Calculated properties

With r2SCAN, we obtain for cubic Li2AgSb [F-43m, #216] a computed E_g^dir of 0.66 eV.

With r2SCAN+rVV10, we obtain for Cu3AsSe4 [I-42m] a mean atomic volume of 21.1 Å³/atom.

Calculations on trigonal Cd(IO3)2 [P3, #143] with r2SCAN yield a mean atomic volume of 16.0 Å³/atom. In experiments on Cd(IO3)2 (P212121), the volume is 15.86 Å³/atom (diffraction).

Calculations on tetragonal AgMgAlF6 [P4/nmm, #129] with r2SCAN yield a mass density of 4.15 g cm⁻³ and a cohesive energy E_c of 4.70 eV atom⁻¹.

With rev-vdW-DF2, we obtain for rhombohedral CaBiBr2 [R-3m, #166] a mean atomic volume of 34.7 Å³/atom.

Calculations on W2CrO9 [P-3m1] with MACE-MPA-0 (machine-learned potential) (remark: without LO-TO splitting) yield a highest optical phonon frequency at Γ of 972 cm⁻¹.

Calculations on tetragonal Ni2TeO6 [P4_2/mnm, #136] with r2SCAN+U (remark: the magnetic order is undecided) yield a largest atomic magnetic moment of 1.20 μ_B, a J_s of 0.26 T, a magnitude of the spin polarisation P at the Fermi energy of 100 % and an energy of the lowest non-ferromagnetic order relative to the ferromagnetic state of 2 meV per magnetic atom.

With r2SCAN, we obtain for tetragonal KInCl4 [I4_1/a, #88] a mean atomic volume of 30.2 Å³/atom.

Calculations on tetragonal Cs2CaSnH6 [P4mm, #99] with r2SCAN yield an energy above the convex hull of competing phases of 122 meV atom⁻¹.

With PBEsol, we obtain for monoclinic GaAl2P2Sb [Cm, #8] (remark: doubtful) a mean high-frequency relative permittivity of 10.91, a direction-averaged lattice contribution to the thermal conductivity at 300 K of 19.50 W/m·K, an average κ_L at 300 K (isotopically pure) of 19.82 W/m·K and a directionally averaged long-wavelength refractive index of 3.304.

With PBEsol, we obtain for tetragonal ThRu2P2 [I4/mmm, #139] a mass density of 10.31 g cm⁻³ and a N(E_F) of 0.42 per eV per atom.

With r2SCAN, we obtain for cubic ReO3 [Pm-3m] (-3% biaxial strain in the (111) plane, other dimensions held) (remark: doubtful) a density of states within about 0.2 eV of the Fermi energy of 0.195 states/eV per atom.

Calculations on tetragonal VW6Mo2As [P4/nmm, #129] with a learned potential, on slabs that it relaxed and DFT didn't yield an average surface energy of the equilibrium crystal shape from slabs relaxed with a machine-learned potential rather than DFT of 1.12 J/m^2, an area fraction of the dominant facet family in the Wulff shape (MLIP-relaxed slabs, no DFT relaxation) of 78 %, a Wulff shape flatness (MLIP-relaxed slabs, no DFT relaxation) of 6.61, an elongation of the Wulff construction from slabs optimized with a machine learning interatomic potential but not with DFT of 1 and a sphericity Ψ of the Wulff construction from slabs optimized with a machine-learned interatomic potential and not with DFT of 0.54.

With PBE, we obtain for hexagonal Y2HgZn3 [P6/mmm, #191] (wavelength: 633, thickness: 10) a lowest plasma energy E_p over electric-field directions of 4.06 eV, a R(633 nm) of 54 %, a plasmonic FOM (−Re ε/Im ε) at 633 nm of 0.43, a L* value of 72, a redness (a*) of 8 and a CIELAB yellow-blue coordinate b* of 4.

Calculations on orthorhombic LiNi2H3 [Immm, #71] with r2SCAN yield a computed VBM–CBM gap of 0.00 eV.

Calculations on hexagonal TiS [P-6m2, #187] with LDA yield a mean atomic volume of 14.0 Å³/atom. In the lab, TiS (R-3m) shows a volume of 14.86 Å³/atom (diffraction).

Calculations on κ-Co3AlC [Pm-3m] with r2SCAN yield a mass density of 6.97 g cm⁻³, an energy above the convex hull of competing phases of 111 meV atom⁻¹, a cohesive energy E_c of 5.18 eV atom⁻¹ and a N(E_F) of 0.35 per eV per atom.

With a learned potential, which relaxed it where DFT didn't, we obtain for orthorhombic CsZnGaGe4Te2 [Amm2, #38] a volume V from ML-potential-only geometry optimization of 27.64 Å³/atom, a formation energy of the structure optimised solely with a machine-learnt potential of -0.258 eV atom⁻¹ and an energy above hull (E_hull) from relaxation with only a machine learning interatomic potential of 168 meV atom⁻¹.

Calculations on Ca4UO5 [R-3m] with r2SCAN+U (remark: the magnetic order is undecided) yield a largest atomic magnetic moment of 2.53 μ_B, a J_s of 0.29 T, a magnitude of the spin polarisation P at the Fermi energy of 29 % and an energy of the lowest non-ferromagnetic order relative to the ferromagnetic state of 0.0 meV per magnetic atom.

With r2SCAN, we obtain for orthorhombic SrNiGa3 [Cmcm, #63] a mean atomic volume of 18.9 Å³/atom.

With r2SCAN, we obtain for orthorhombic Ca2MgAs2 [Cmc2_1, #36] a mean atomic volume of 25.3 Å³/atom.

With PBE+D3(BJ), we obtain for cubic ZnS (-0.8% uniaxial deformation along [111]) a mean atomic volume of 19.8 Å³/atom. Experimentally, unstrained ZnS (F-43m) has a volume of 19.84 Å³/atom (diffraction).

Calculations on trigonal Cs2LiGaF6 [P-3m1, #164] with r2SCAN yield a mass density of 4.47 g cm⁻³, an energy above the convex hull of competing phases of -23 meV atom⁻¹ and a cohesive energy E_c of 4.19 eV atom⁻¹.

Calculations on rhombohedral RbYS2 [R-3m, #166] ((11-20) in-plane biaxial strain of -1%) with PBE yield a lowest q = 0 optical phonon frequency ν_opt (minus sign if imaginary) of 75.22 cm⁻¹.

With PBEsol, we obtain for rhombohedral ZnGeN2 [R-3m, #166] ((0001) in-plane biaxial strain of -1.2%) a direction-averaged hole mass m_h (harmonic mean) of 0.614 m_e, a G_VRH of 110.6 GPa, a Young's modulus E in the Hill approximation of 286.9 GPa, a C11 of 489.1 GPa and a C12 of 142.8 GPa.

Calculations on CsClO3 [R3m] with r2SCAN (remark: without LO-TO splitting) yield a highest optical phonon frequency at Γ of 950 cm⁻¹.

With r2SCAN, we obtain for cubic KW2O6 [Fm-3m, #225] a spectral width of the transparent region above the lowest plasmon frequency of 1.41 eV, a width of the photon-energy range with indefinite permittivity of 0.00 eV, a chroma √(a*² + b*²) of 56, a L* value of 28, a redness (a*) of 54 and a CIELAB yellow-blue coordinate b* of -14.

Calculations on rhombohedral HgGe(BO3)2 [R-3, #148] with r2SCAN yield an effective hole mass m_h* along the direction of largest mass of 8.69 m_e, an energy separation between the highest and second-highest valence bands at the VBM k-point of 0.72 eV, a min[E_CB2(k) − E_CB1(k)] for k near the CBM of 3.19 eV and a minimum splitting between the top two valence bands near the VBM of 0.15 eV.

Calculations on hexagonal Ba4CdSn6 [P-6m2, #187] with PBE yield a current spin polarisation (positive for majority spin) of 0.0 % and a ratio of the highest to the intermediate plasma energy ħω_p of 2.7.

Calculations on cubic MnRuAl2 [Fm-3m, #225] with r2SCAN yield a ΔH_f of -0.54 eV atom⁻¹.

With GW (G0W0 from LDA), we obtain for zinc-blende InP (-0.75% uniaxial deformation along [001]) a computed smallest valence-to-conduction band gap at the same k-point of 1.226 eV. In the lab, unstrained InP (F-43m) shows a band gap of 1.34 eV (298 K).

Calculations on CaZn2P2 [P-3m1] (at 5 GPa) with PBEsol yield a lowest q = 0 optical phonon frequency ν_opt (minus sign if imaginary) of 95.75 cm⁻¹, a direction-averaged lattice contribution to the thermal conductivity at 300 K of 9.684 W/m·K, a κ_L (⊥ c, 300 K) of 10.87 W/m·K, a lattice thermal conductivity κ_L along c at 300 K of 7.317 W/m·K and an average κ_L at 300 K (isotopically pure) of 10.07 W/m·K. When CaZn2P2 (P-3m1) at ambient pressure is measured, the thermal conductivity is 3.3 W/(m K) (295 K, experimental lattice thermal conductivity).